Q: What volume of the unit cell has been measured for PrRu4P12 (filled skutterudite, Im-3, Z = 2)?
A: 522 Å³.

Task: give the experimental result for Li2SrSnS4 (tetragonal, I-42m, Z = 2).
Answer: volume of the unit cell 351.1 Å³

Task: give the experimental result for KBr (fcc, Fm-3m, Z = 4, 298 K).
Answer: volume of the unit cell 287.3 Å³

Q: What volume of the unit cell has been measured for AgNO3 (calcite type (NaNO3 structure), hexagonal cell, R-3c, hexagonal axes, Z = 6, 483 K)?
A: 394.5 Å³.

Task: give the experimental result for Li2BaSnSe4 (tetragonal, I-42m, 16 atoms per cell).
Answer: volume of the unit cell 428.4 Å³

Q: What volume of the unit cell has been measured for CsI (CsCl structure, Pm-3m, 2 atoms per cell, 299 K)?
A: 95.31 Å³.

Task: give the experimental result for Sr2FeReO6 (tetragonal double perovskite, I4/m, Z = 2).
Answer: volume of the unit cell 242.7 Å³

Task: give the experimental result for Ba4Ru3O10 (Cmce, 68 atoms per cell, single crystal, 295 K, single-crystal X-ray diffraction).
Answer: volume of the unit cell 1003 Å³

Q: What volume of the unit cell has been measured for SrAlGe (P-6m2, Z = 1, X-ray diffraction)?
A: 75.75 Å³.

Task: give the experimental result for MnO2 (pyrolusite (β, rutile type), P42/mnm, Z = 2).
Answer: volume of the unit cell 55.31 Å³

Task: give the experimental result for BaDyFe2O5 (Pmma, Z = 2, diffraction).
Answer: volume of the unit cell 233.8 Å³

Q: What volume of the unit cell has been measured for MnHgC4Se4N4 (I-4, 28 atoms per cell, 295 K, diffraction)?
A: 601 Å³.

Task: give the experimental result for GdAl2Pt5 (I4/mmm, Z = 2, polycrystal, Guinier powder X-ray diffraction).
Answer: volume of the unit cell 251.4 Å³

Task: give the experimental result for SiO2 (tridymite, hexagonal P6322, P6322, Z = 4, high-temperature form, exists 350-465 C).
Answer: volume of the unit cell 182.2 Å³

Q: What volume of the unit cell has been measured for HgIn2Te4 (defect chalcopyrite, I-4, 14 atoms per cell, 298 K, structure assignment marked uncertain)?
A: 473.4 Å³.

Q: What volume of the unit cell has been measured for ZrO2 (fluorite, Fm-3m, Z = 4)?
A: 132.7 Å³.

Task: give the experimental result for LuSi2 (P6/mmm, 3 atoms per cell, diffraction).
Answer: volume of the unit cell 48.94 Å³

Q: What volume of the unit cell has been measured for CsSmCdTe3 (Cmcm, Z = 4, 293 K, diffraction)?
A: 908.9 Å³.

Task: give the experimental result for Rb2PtCl6 (cubic, Fm-3m, Z = 4).
Answer: volume of the unit cell 970.6 Å³

Task: give the experimental result for Na2S (C1, Fm-3m, Z = 4).
Answer: volume of the unit cell 277.6 Å³

Q: What volume of the unit cell has been measured for H5ClO2 (P21/c, Z = 4, diffraction)?
A: 316.8 Å³.

Q: What volume of the unit cell has been measured for LiTaO3 (R3c, hexagonal axes, Z = 6, single crystal, 298 K, congruent composition)?
A: 317 Å³.

Task: give the experimental result for Ir3Si (U3Si type, I4/mcm, Z = 4).
Answer: volume of the unit cell 216.9 Å³

Q: What volume of the unit cell has been measured for Ag (Fm-3m, 4 atoms per cell, 293 K, diffraction)?
A: 68.22 Å³.